| Compound | Space group | Theory | Result | experiment |
|---|---|---|---|---|
| BaPbTi2O6 | Pmm2 | r2SCAN+rVV10 | hole mass (harmonic mean over directions) 0.613 m_e | - |
| ScIr3Si7 | R-3c | r2SCAN, at 300 K with vibrations | volume at 300 K with vibrations by r2SCAN 14.89 Å³ per atom | volume = 14.70 Å³/atom (diffraction) |